Calculated properties

## Fe₂Co₅ in C2/m, no. 12
r2SCAN results
log moment slope with log volume: 0.43
hydrostatic bulk modulus: 198 GPa

## cubic perovskite BaTiO₃
r2SCANh results
volume: 13 Å³ per atom
observed: volume 12.87 Å³/atom (diffraction)

## Nb₃Zn₃N in Fd-3m, no. 227
r2SCAN results
bulk modulus: 185 GPa

## Fe₆CN in R-3, no. 148
r2SCAN results
magnetisation: 2.05 T
spin polarisation at Fermi level: -36 %

## C₂₆H₁₈Cl₆FeN₁₀S₂ in P-1, no. 2
r2SCAN+rVV10 results
electron density of states mass: 4.1 m_e
effective density of conduction states at 300 K: 2.1e+20 per cm³
distance to the next conduction band: 0.28 eV
hole mass: 46 m_e
hole density of states mass: 13 m_e
effective density of valence states at 300 K: 1.1e+21 per cm³

## CsBiNb2O7 in Pmc21
r2SCAN results
largest Pockels coefficient: 16.4 pm/V
largest n3r: 166 pm/V
largest n3r over the permittivity along the field: 6.52 pm/V

## Ca₂La₃Ni₂ in C2/m, no. 12
r2SCAN results
electrons per atom (filled shells, La 5d): 2.5
band centre from the Fermi level (filled shells, La 5d): -1.49 eV
electrons per atom (filled shells, La 4f): 0.1
band centre from the Fermi level (filled shells, La 4f): -1.47 eV
electrons per atom (filled shells, Ni 3d): 8.9
band centre from the Fermi level (filled shells, Ni 3d): -1.96 eV

## scheelite-type KIO₄
r2SCAN results
energy above hull: 78 meV/atom
cohesive energy: 3.00 eV/atom
density: 3.71 g/cm³
formation energy with spin-orbit coupling: -0.742 eV/atom
observed: density 3.62 g/cm³ (tetragonal, 298 K), formation enthalpy -467.2 kJ/mol (298 K)

## K₂MnHf₂Se₆ in C2/m, no. 12
r2SCAN+rVV10 results
mean Bader charge (K): 0.81 e
mean Bader charge (Mn): 1.20 e
mean Bader charge (Hf): 2.13 e
mean Bader charge (Se): -1.18 e

## 4H-SnS₂ in P6₃mc, no. 186
r2SCAN and r2SCAN+rVV10 results
remark: signs depend on the cell's orientation
electrons' part of the Pockels coefficient (r51): 0.92 pm/V
electrons' part of the Pockels coefficient (r33): 0.77 pm/V
electrons' part of the Pockels coefficient (r13): 0.63 pm/V

## CsCdAsS₃ in P2₁/c, no. 14
HSE06 results
computed band gap: 3.5 eV

## AgCuS₆ in C2/m, no. 12
HSE06 results
density of states within about 0.2 eV of the Fermi level: 0.253 states/eV per atom